Calculated properties

## WTaCsO6 (Ima2)
DFT-HSE06 results
theoretical band gap: 4.5 eV
measured: WTaCsO6 (alloy, Fd-3m): band gap 3.5 eV (diffuse reflectance)

## ZnPt3 (Cmmm)
HSEsol+SOC results
theoretical band gap: 0.0 eV

## skutterudite Ru4LaAs12
DFT-r2SCAN results
theoretical band gap: 0.0 eV
measured: band gap 0 eV (filled skutterudite, a metal, no gap)

## CuLuS2 (P3m1)
HSE06+D3 results
theoretical band gap: 2.4 eV

## VNbC (P3m1)
DFT-r2SCAN results
theoretical band gap: 0.0 eV

## C10H10N2O6 (P2_1/c)
DFT-HSE06 results
theoretical band gap: 2.6 eV

## MoO2-type technetium dioxide
DFT-r2SCAN results
theoretical band gap: 0.5 eV

## titanium dioxide (P6_3/mmc), at 2 GPa
LAK results
theoretical band gap: 4.0 eV
measured: TiO2 (anatase, I41/amd) at ambient pressure: band gap 3.2 eV (bulk value)

## LuCsSi4Te10 (I-4)
DFT-r2SCAN results
theoretical band gap: 1.9 eV

## Cu2SiSe3 (Cc)
DD-r2SCANH with spin-orbit coupling results
theoretical band gap: 1.3 eV

## CuSmBaS3 (Cmcm)
DFT-r2SCAN results
remark: 4f levels left out
theoretical band gap: 1.4 eV

## Ti2W3NbC3 (P3m1)
DFT (LDA) results
theoretical band gap: 0.0 eV

## Au2Cr2O7 (C2/m), on the lattice of Ag2Cr2O7
DFT-HSE06 results
theoretical band gap: 0.7 eV

## Co2O7C2 (C2)
DFT-HSE06 results
theoretical band gap: 3.1 eV

## ZnCd2SeTe2 (I-4m2), +2.4% shear strain between [001] and [100]
DFT-r2SCAN results
theoretical band gap: 1.1 eV

## Pb6S5Te (C2/m)
DFT-PBEsol results
theoretical band gap: 0.2 eV

## CuRu3Ca2Ge4 (P-4m2)
DFT-r2SCAN results
theoretical band gap: 0.0 eV

## LiAgSn2Cl6 (R3)
DFT-HSE06 results
theoretical band gap: 4.3 eV

## CoScGe (P4/nmm)
DFT-r2SCAN results
theoretical band gap: 0.0 eV

## K3Co2Cl2F5 (Imm2)
DFT-HSE06 results
theoretical band gap: 5.0 eV

## low cristobalite (silica)
N12-SX results
theoretical band gap: 7.7 eV
measured: SiO2 (phase not stated): band gap 9.0 eV (300 K)

## HgMg2Te3 (Cc)
QSGW results
theoretical band gap: 2.8 eV

## C8H19ClGaN (P-1)
DFT-HSE06 results
theoretical band gap: 6.0 eV

## chalcopyrite magnesium silicon phosphide (I-42d)
DD-RSH-CAM results
theoretical band gap: 2.2 eV
measured: band gap 2.2 eV

## Ba2Se3 (P-1)
GAM results
remark: doubtful: it relaxed to a cell whose proportions differ from the given one's by over 8%
theoretical band gap: 1.3 eV

## La3SnO (Cmmm)
r2SCAN+rVV10 results
theoretical band gap: 0.0 eV

## C2HgN2 (I-42d), +4.5% shear strain between [110] and [001]
DSH results
theoretical band gap: 8.6 eV

## tetragonal zircon bismuth vanadate
r2SCAN0 results
theoretical band gap: 4.8 eV

## C3H8N4O2 (P2_1/c)
DFT-HSE06 results
theoretical band gap: 4.5 eV

## MnCsP (P4/nmm)
DFT-HSE06 results
theoretical band gap: 1.6 eV

## OsCs3F7 (P4/mbm)
DFT-HSE06 results
theoretical band gap: 2.2 eV

## IrV2Ti (F-43m)
rSCAN results
theoretical band gap: 0.0 eV